r2SCAN+rVV10 gives KLuS2(10-14) on top of CuInSe2(110) a work of separation of 0.533 J/m², a shortest distance across of 2.30 Å and an interface dipole of -1.49 eV. r2SCAN+rVV10 with HSE06 band edges gives S substituting for O in triclinic C16H10Cl4O6Zn (space group P-1) (Wyckoff 2i, x = 0.17, y = 0.54, z = 0.57, at equilibrium with the decomposition phases) (remark: Its formation energy is below zero at every Fermi level, so either the crystal takes up this defect in bulk, or a competing phase that would limit it isn't listed) a formation energy with Fermi level in mid gap of -0.20 eV. r2SCAN predicts that orthorhombic InMg2PN4 (space group Pmn2_1) has an energy above hull of 8 meV/atom, a cohesive energy of 4.41 eV/atom and a density of 4.37 g/cm³. r2SCAN gives monoclinic GaLiTeS (space group Cc) a mean electron mass of 0.57 electron masses. r2SCAN+rVV10 gives amorphous SiC0.493 (ρ = 2.599 g/cm³) (remark: a learned potential made the glass; this method failed its lab check; its conductivities tend to be low) a Allen-Feldman thermal conductivity (100 K) of 0.432 W/(m K), a Allen-Feldman thermal conductivity (150 K) of 0.637 W/(m K), a Allen-Feldman thermal conductivity (200 K) of 0.766 W/(m K), a Allen-Feldman thermal conductivity (250 K) of 0.849 W/(m K), a Allen-Feldman thermal conductivity (400 K) of 0.965 W/(m K) and a Allen-Feldman thermal conductivity (500 K) of 0.998 W/(m K). r2SCAN gives cubic Fe2Sc (space group Fd-3m) a net moment of 1.11 μB per atom. Measurements on Fe2Sc (P63/mmc) find a net moment of 0.967 μB/atom (at 4.2 K, by magnetometry). r2SCAN+rVV10 predicts that monoclinic MgCaTl2Cl6 (space group C2/m) has an energy of formation of -2.01 eV per atom. LDA predicts that orthorhombic K2TeS2 (space group Cmc2_1) has a mean electron mass of 0.47 electron masses. r2SCAN gives orthorhombic Cu3PdPr3La (space group Pmm2) a shear modulus of 13 GPa and a Young's modulus of 36 GPa. r2SCAN gives Mg6Ag2Zn (space group Immm) an energy of formation of -0.09 eV per atom. r2SCAN+rVV10 gives monoclinic TlRbGeOS2 (space group C2/m) an electron mass (at 9° from a) of 0.56 m_e, an electron mass (at 9° from the normal to the ab plane) of 1.4 m_e and an electron mass (along b) of 2.1 m_e. r2SCAN gives tetragonal Zr4GeP (space group P4/mcc) an electrons per atom (filled shells, Zr 4d) of 3.1, a band centre from the Fermi level (filled shells, Zr 4d) of -1.77 eV, an electrons per atom (filled shells, Ge 4s) of 1.3, a band centre from the Fermi level (filled shells, Ge 4s) of -9.09 eV, an electrons per atom (filled shells, Ge 4p) of 3.0 and a band centre from the Fermi level (filled shells, Ge 4p) of -3.10 eV. r2SCAN+rVV10 predicts that orthorhombic Sb2Te2S (space group Pnma) has an energy of formation of -0.12 eV per atom. PBEsol predicts that a sheet of PbSnTe2 (space group Amm2) (3 layers) (remark: doubtful) has a surface electron affinity of 3.40 eV. r2SCAN+rVV10 predicts that orthorhombic CeBaS3 (space group Pnma) has an elastic constant (C11) of 93.3 GPa, an elastic constant (C12) of 36.0 GPa, an elastic constant (C13) of 54.2 GPa, an elastic constant (C22) of 104 GPa, an elastic constant (C23) of 43.3 GPa and an elastic constant (C33) of 74.4 GPa. PBEsol predicts that hexagonal AlAuHf (space group P-6m2) has an energy of formation of -0.59 eV per atom.